The measured first electron affinity of B is 0.28 eV.

What is the first electron affinity of C? It is 1.26 eV.